DFT results

According to r2SCAN, Zr3VGa2C2 (P-3m1) has a calculated Eg of 0.0 eV. According to OFR2, moncheite (PtTe2) (under biaxial strain of +2% in the (0001) plane, other dimensions fixed) has a calculated Eg of 0.0 eV. Experiment gives PtTe2 (1T monolayer, P-3m1) a band gap of 0.51 eV (monolayer, film, scanning tunneling spectroscopy). According to r2SCAN, mullite-type Bi2Al4O9 has a calculated Eg of 3.3 eV. According to r2SCAN+rVV10, Sn2Sb2Se5 (P-3m1) has a calculated Eg of 0.2 eV.